| Compound | Space group | Case | Method | Remark | Result | expt. |
|---|---|---|---|---|---|---|
| BaBi3Fe3TiO12 | R3 | - | r2SCAN+U and HSE06 | - | largest thickness-shear coupling k² 47.0 %; largest effective transverse piezoelectric coefficient of a clamped film 4.78 C/m2; highest figure of merit for piezoelectric energy harvesting 27.9 GPa | - |
| WRhB | Cmcm | - | DFT-r2SCAN | - | average interband dielectric loss factor ε″ over the 800–2500 nm band 56 | - |
| NbEu3O6 | P2_1/c, no. 14 | (010) face, O termination above O and EuO | DFT-r2SCAN | - | magnetization integrated within the sphere around each topmost Eu atom 6.43 Bohr magnetons | - |
| NiAgSe2 | P6_3/mmc, no. 194 | - | DFT-r2SCAN | - | net spin moment 0.0 μ_B/atom | - |
| C3H10Cd2N2Se2 | Cmc2_1, no. 36 | - | r2SCAN+rVV10 | - | ΔE(VB1–VB2) 0.00 eV | - |
| AlHgSI | P3m1, no. 156 | - | rVV10 | - | lowest optical phonon frequency at Γ (imaginary shown as negative) 20.61 cm^-1 | - |
| Mg3TeSe2 | Immm, no. 71 | under biaxial strain of +2% in the (010) plane | DFT-r2SCAN | - | average electron effective mass 0.28 m_0 | - |
| ZnNdAsO | P4/nmm, no. 129 | 600 K | DFT-r2SCAN | - | median group velocity of heat-carrying phonons along the direction of highest thermal conductivity 1.9 km s⁻¹; median lifetime of the phonons responsible for heat conduction along the easiest heat-flow direction 3.3 ps | - |
| SrAg2Ga | R-3m | - | DFT-r2SCAN | without LO-TO splitting | maximum zone-center phonon frequency (no LO-TO splitting) 169 cm^-1 | - |
| ordered ZnTe0.75Se0.25 | P-43m, no. 215 | Co incorporated on the Zn sublattice, under the most favorable growth conditions for the defect | r2SCAN+rVV10 with HSE06 band edges | - | formation energy for EF in the middle of the band gap 0.40 eV | - |
| SrYSi3 | Cmcm | - | DFT-r2SCAN | - | shortest Si–Si bond length 2.34 Å; dNN(Y–Si) 2.90 Å; dNN(Sr–Si) 3.22 Å | - |
| RhHf3 | Cmcm, no. 63 | - | DFT-HSE06 | - | K0 134 GPa | - |
| ordered HfS1.2Te0.8 | P3m1, no. 156 | under biaxial strain of +1.5% in the (0001) plane | r2SCAN+D3(BJ) | - | cell volume per atom 26 Å^3/atom | - |
| Cd2Zn3TeSSe3 | Pm | - | DFT-PBEsol | - | mh* (harmonic average over directions) 0.272 m_0; excess enthalpy over a mechanical mixture of R3m Cd2Zn3S2Se3 and R3m Cd2Zn3Te2Se3 2.317 meV per atom | - |
| two-layer HfTeS4 | - | - | r2SCAN+rVV10 | - | out-of-plane interlayer stiffness 49.9 GPa/nm; interlayer shear stiffness 13.8 GPa/nm; interlayer distance between facing atomic planes 2.94 Å | - |
| beta-tin monosulfide | - | electron transport | r2SCAN + SOC | The undoped crystal's own electrons and holes change the coefficient by 10 μV/K or more up to 10¹⁸ per cm³ at 600 K and up to 10¹⁹ at 900 K, and the second set's often at heavier doping and lower temperature too. Those values, of which some even have their sign reversed, hang on the gap, and on giving electrons and holes the same relaxation time. r2SCAN usually makes a gap too narrow. HSE06 gives these bands a gap of 0.55 eV | thermopower at 600 K for a doping level of 1e+18 cm⁻³ -143 μV/K; thermopower at 600 K for a doping level of 1e+19 cm⁻³ -254 μV/K; thermopower at 600 K for a doping level of 1e+20 cm⁻³ -100 μV/K | - |
| UCsCl4 | C2/c, no. 15 | - | r2SCAN+U | - | energy above hull (E_hull) 65 meV per atom; density ρ 4.02 g cm⁻³ | - |
| Ga2SbS2 | P3, no. 143 | - | r2SCAN+D4 | - | density ρ 4.20 g cm⁻³; decomposition energy ΔEd (compound minus competing phases) 25 meV per atom | - |
| InSb2Se4Br | C2/m, no. 12 | - | DFT-HSE06 | - | theoretical direct band gap 1.75 eV | band gap = 1.35 eV (UV-vis diffuse reflectance) |
| Be2CaN2 | I4/mcm, no. 140 | - | mBEEF | - | cell volume per atom 11 Å^3/atom | volume = 10.64 Å³/atom (diffraction) |
| C6H4Cl2O2S | P21/c | - | r2SCAN+rVV10 shifted to the HSE06 gap | - | RI (long-wavelength limit) 1.80; high-frequency dielectric constant 3.24; 589 nm refractive index 1.85; birefringence in the long-wavelength limit 0.244; birefringence (λ = 589 nm) 0.274; Abbe number Vd 23 | - |
| InCu4Mg | F-43m, no. 216 | - | r2SCAN with the coupling to phonons | - | r2SCAN Sommerfeld coefficient 8.45 mJ/(mol K²) | - |
| V2TaHfGe2 | P4mm, no. 99 | - | DFT-PBEsol | - | K0 187 GPa | - |
| amorphous Sb8Se92 | - | - | r2SCAN+rVV10 | a learned potential made the glass; this method failed its lab check; its conductivities tend to be low | Allen-Feldman thermal conductivity at 300 K 0.130 W/m-K; thermal diffusivity a (T = 300 K) 0.102 mm²/s | - |
| ordered Ga0.75Al0.25N | Pm, no. 6 | Si incorporated on the Ga sublattice, at (0.0, 0.5, 0.5) on the 1b Wyckoff position | r2SCAN with HSE06 band edges | - | trap level Et − Ev (+1/0) 3.68 eV; donor ionization energy (+1/0) 0.04 eV | - |
| Ni2MnCr | I4/mmm, no. 139 | - | DFT-r2SCAN | - | reflectance dip wavelength 410 nm; dip reflectivity R_dip 63 % | - |
| zirconium nitride bromide | R-3m, no. 166 | Al incorporated on the Zr sublattice | r2SCAN+rVV10 with HSE06 band edges | further charges may be stable | number of unpaired electrons in the +2 charge state 1; number of unpaired electrons in the -1 charge state 0.00 | - |
| Al2Nb | Cmcm, no. 63 | - | DFT-r2SCAN | - | shortest Al–Al bond length 2.71 Å; dNN(Nb–Al) 2.71 Å | - |
| SnAg2YSe4 | P2/m, no. 10 | - | DFT-r2SCAN | - | ρλ along the worst axis 53.6 ×10⁻¹⁶ Ω m² | - |
| InZr6Sc | P4/mmm, no. 123 | - | DFT-r2SCAN | - | number of 5p electrons per indium atom in filled states 2.5; occupied In 5p band centre relative to EF -2.28 eV | - |
| Be3ZnRbF9 | P-6c2, no. 188 | O incorporated on the F sublattice, Wyckoff site 6k, x = 0.42, y = 0.28, z = 0.25, growth conditions minimizing the defect formation energy | r2SCAN with HSE06 band edges | - | defect formation energy of the +1 charge state for EF at the valence band edge 1.04 eV; defect formation energy of the 0 charge state for EF at the valence band edge 1.94 eV; defect formation energy of the -1 charge state for EF at the valence band edge 6.31 eV | - |
| ZnMgBiO4 | Imma, no. 74 | - | DFT-r2SCAN | - | formation energy per atom -1.7 eV/atom | - |